DFT results

| crystal | space group | case | method | remark | result | experiment |
|---|---|---|---|---|---|---|
| magnesium titanate | R32 | - | PBE | doubtful: it includes the strain energy of another functional's geometry | ΔE_f -2.89 eV/atom | MgTiO3 (R-3): formation enthalpy -1573.6 kJ/mol |
| ScFe2Si2 | Pbcm | - | r2SCAN | - | largest atomic magnetic moment 2.20 Bohr magnetons; magnetisation μ_0M 0.00 T; energy of the lowest non-ferromagnetic order relative to the ferromagnetic state -94 meV per magnetic atom | - |
| TaNbMo | I4mm | - | PBEsol | - | ρ(300 K) 9.1 μΩ·cm | - |
| alpha-germanium telluride | R3m | (0001) in-plane biaxial strain of -2% | PBEsol | - | lowest zone-center optical phonon frequency (negative if imaginary) 98.72 cm⁻¹ | - |
| Ba3Cr2WO9 | R-3m | - | r2SCAN+U+rVV10 | - | crystal density 6.82 g cm⁻³ | - |
| NaSbSe2 | P21/c | - | r2SCAN | - | calculated direct gap E_g^dir 1.00 eV | NaSbSe2 (Fm-3m): band gap 1.3 eV (298 K, approximate) |
| Rb2AgSb | Cmcm | - | r2SCAN | - | crystal density 4.37 g cm⁻³; energy relative to competing phases -25 meV/atom; cohesive energy 2.21 eV/atom | - |
| cesium auride oxide | P63/mmc | - | HSE06 | - | calculated direct gap E_g^dir 2.46 eV | - |
| Fe4CrO8 | R3m | - | r2SCAN+U | - | net magnetization 0.62 μ_B/atom | - |
| GaBP2 | P3m1 | - | PET-OMat-S (machine-learned potential) | - | lowest zone-center optical phonon frequency (negative if imaginary) 123.4 cm⁻¹ | - |
| CsIF | I4/mmm | - | r2SCAN | without LO-TO splitting | highest phonon wavenumber at q = 0 (without LO–TO splitting) 238 cm⁻¹ | - |
| NaCdBr3 | R-3 | - | HSE06 | - | calculated energy gap 4.20 eV | - |
| RbLuS2 | P63/mmc | - | r2SCAN+rVV10 | - | atomic volume 25.6 A^3/atom | RbLuS2 (R-3m): volume 26.25 Å³/atom (293 K, diffraction) |
| SrMg | Pm-3m | - | r2SCAN | - | atomic volume 37.0 A^3/atom | - |
| w-BN | P63mc | - | rev-vdW-DF2 | - | G_VRH 384.2 GPa; E_VRH 859.3 GPa; E − E_ZB 19.01 meV/atom; Poisson's ratio (Hill) 0.118; empirical Vickers hardness estimate 58.02 GPa | Knoop hardness 3400 kgf/mm² (wurtzite); BN (cubic, F-43m): shear modulus 409 GPa (isotropic average), Poisson's ratio 0.15; BN (hexagonal, P63/mmc): Young's modulus 84 GPa (ceramic) |
| ordered HfSe0.4S2.6 | P21/m | - | r2SCAN | - | m_e* 0.21 mₑ | - |